DFT results

Formula & Space group & Case & Functional & Cell volume per atom [Å3/atom] & expt. \\
\hline
UO2Cl2 & R-3m & - & rVV10 & 19.8 & UO2Cl2 (Pnma): volume = 20.99 Å³/atom (diffraction) \\
AlMgIrTi & F-43m, cubic & - & GGA-PBEsol & 14.8 & - \\
Ga3AgY4 & Imma, orthorhombic & - & r²SCAN & 24.2 & - \\
SnPt4S3Se7 & P3m1 & - & rVV10 & 21.9 & - \\
TiTaSi4 & P2/c, monoclinic & +1.5% (100) biaxial strain & GGA-PBEsol & 14.4 & - \\
Pt2YBaP2 & P-3m1, trigonal & - & r²SCAN & 21.5 & - \\
SnNbSc & P4/nmm, tetragonal & - & r²SCAN+D3(BJ) & 21.3 & - \\
AuKTe2 & P4/mbm, tetragonal & - & r²SCAN+rVV10 & 32.7 & - \\
SnNi3Te5 & P2/m, monoclinic & - & r²SCAN & 22.5 & - \\
YGa2 & I41/amd & - & r²SCAN & 20.9 & YGa2 (P6/mmm): volume = 21.05 Å³/atom (diffraction) \\
MnN2Se2 & P-3m1 & - & r²SCAN+rVV10 & 21.4 & - \\
RhGaF6 & R-3, rhombohedral & - & r²SCAN & 11.6 & - \\
Ba6AsSe3S2 & C2/m & - & r²SCAN+rVV10 & 35.2 & - \\
Cu5Ni2Pt & I4/mmm, tetragonal & - & GGA-PBEsol & 11.6 & - \\
BaScHS2 & P4/mmm & - & r²SCAN & 21.3 & - \\
Ca2GeS4 & Fddd, orthorhombic & - & r²SCAN+rVV10 & 24.7 & - \\
W2AlLiSi3N8 & P21/m, monoclinic & - & r²SCAN & 10.1 & - \\
TaZr3C4 & Pm-3m & - & r²SCAN & 12.5 & - \\
Ga4CuPdSc2 & Amm2, orthorhombic & - & r²SCAN & 16.3 & - \\
Cu3Si2 & R-3m, rhombohedral & - & GGA-PBEsol & 12.2 & - \\
EuPbI4 & P2/m, monoclinic & - & r²SCAN+rVV10 & 43.0 & - \\
3C-SiC & F-43m, cubic & - & HSE06 & 10.3 & volume = 10.35 Å³/atom (diffraction) \\
RbGaTe2 & I4/mcm & - & r²SCAN & 34.8 & - \\
PbFAt & P4/nmm & - & rev-vdW-DF2 & 28.1 & - \\
V3TiO8 & P1, triclinic & - & r²SCAN+U & 11.6 & - \\
Ti2NbZnC & P4/mmm & - & r²SCAN & 14.7 & - \\
AlCuAg2 & Imm2, orthorhombic & - & PET-OMat-S (machine-learned potential) & 15.5 & - \\
Al2CuTa3 & Pm, monoclinic & - & r²SCAN & 16.4 & - \\
SiZrGe2O8 & P-42m, tetragonal & - & GGA-PBEsol & 9.8 & - \\
ZnCa2Si3 & Fmmm, orthorhombic & - & r²SCAN & 20.7 & - \\
MgSrSi2 & Pnma, orthorhombic & - & r²SCAN & 22.7 & - \\
CoRu3WSi5 & P4mm, tetragonal & +1.2% (001) biaxial strain & GGA-PBEsol & 12.5 & - \\